{"compound": "hexagonal diamond silicon", "system": "under biaxial strain of -1.5% in the (0001) plane", "method": "DFT (r2SCAN)", "strain energy per atom [meV/atom]": 7.028, "direction-averaged in-plane stress σ_ip (positive for tension) [GPa]": -3.818}
{"compound": "In3VO7", "space_group": "Cmcm", "system": "electrons", "method": "r2SCAN + SOC", "S (600 K, doping 1e+18 cm⁻³) [μV K⁻¹]": -713, "S (600 K, doping 1e+19 cm⁻³) [μV K⁻¹]": -515, "S (600 K, doping 1e+20 cm⁻³) [μV K⁻¹]": -320, "S (600 K, doping 1e+21 cm⁻³) [μV K⁻¹]": -142}
{"compound": "monoclinic LiCoCl3", "space_group": "P21/m", "method": "r2SCAN+U+rVV10", "avg. spin mag. moment per Co (own + induced) [Bohr magnetons]": 3}
{"compound": "monoclinic Hf2Co", "space_group": "C2/m", "method": "DFT (r2SCAN)", "ρλ along the worst axis [×10⁻¹⁶ Ω m²]": 27.4}
{"compound": "tetragonal Tl2CdSiS4", "space_group": "I-42m", "method": "r2SCAN+rVV10", "basal-plane hole effective mass [m0]": 0.60, "hole effective mass along [001] [m0]": 3.6}
{"compound": "CaScSb", "space_group": "P4/nmm", "method": "r2SCAN+rVV10", "Fermi-level density of states g(E_F) in the presence of SOC [per eV per atom]": 0.24}
{"compound": "LaRh3Si2", "space_group": "P6/mmm", "system": "(10-10) surface, ending in half a plane of LaRh over Si", "method": "DFT (r2SCAN)", "workfunction [eV]": 2.8}
{"compound": "tetragonal Ag2CdO4", "space_group": "I41/amd", "system": "hole transport", "method": "HSE06 + SOC", "S (900 K, doping 1e+18 cm⁻³) [μV K⁻¹]": 859, "S (900 K, doping 1e+19 cm⁻³) [μV K⁻¹]": 661, "S (900 K, doping 1e+20 cm⁻³) [μV K⁻¹]": 462, "S (900 K, doping 1e+21 cm⁻³) [μV K⁻¹]": 264}
{"compound": "double hexagonal close-packed cerium", "method": "DFT (r2SCAN)", "magnetization M [Bohr magnetons per atom]": 0.0}
{"compound": "tetragonal Li2CdSiSe4", "space_group": "I-4", "system": "uniaxially strained by -0.8% along [100]", "method": "DFT (PBEsol)", "lowest zone-center optical phonon frequency (negative if imaginary) [cm^-1]": 52.06}
{"compound": "monoclinic Ba2(CN2)BrCl", "space_group": "Cm", "method": "r2SCAN+rVV10", "elastic stiffness C44 [GPa]": 10.8, "elastic stiffness C55 [GPa]": 18.3, "elastic stiffness C66 [GPa]": 6.1, "elastic stiffness C15 [GPa]": -3.8, "elastic stiffness C25 [GPa]": -2.7, "elastic stiffness C35 [GPa]": 0.4}
{"compound": "tetragonal VW3Cr2", "space_group": "P4/mmm", "method": "DFT (r2SCAN)", "D(E_F) [per eV per atom]": 0.53}
{"compound": "hexagonal Pr3MnBi5", "space_group": "P63/mcm", "method": "r2SCAN+rVV10", "lightness (L*)": 78, "CIELAB a*": -1, "colour coordinate b*": 2, "CIELAB chroma C*": 2}
{"compound": "SrLa2ZnO5", "space_group": "P21/c", "method": "DFT (r2SCAN)", "formation enthalpy [eV/atom]": -3.0}
{"compound": "orthorhombic KCuHfS3", "space_group": "Cmcm", "experiment": "optical gap 1.7 eV (roughly, at an unstated temperature, by diffuse reflectance, on a powder), band gap 1.7 eV (powder, diffuse reflectance)", "method": "hybrid DFT (HSE06)", "computed minimum direct band gap [eV]": 1.68, "computed band-gap energy (incl. SOC) [eV]": 1.62}
{"compound": "trigonal ZnMnTeO6", "space_group": "P-31c", "method": "r2SCAN+U", "avg. spin mag. moment per Mn (own + induced) [Bohr magnetons]": 3}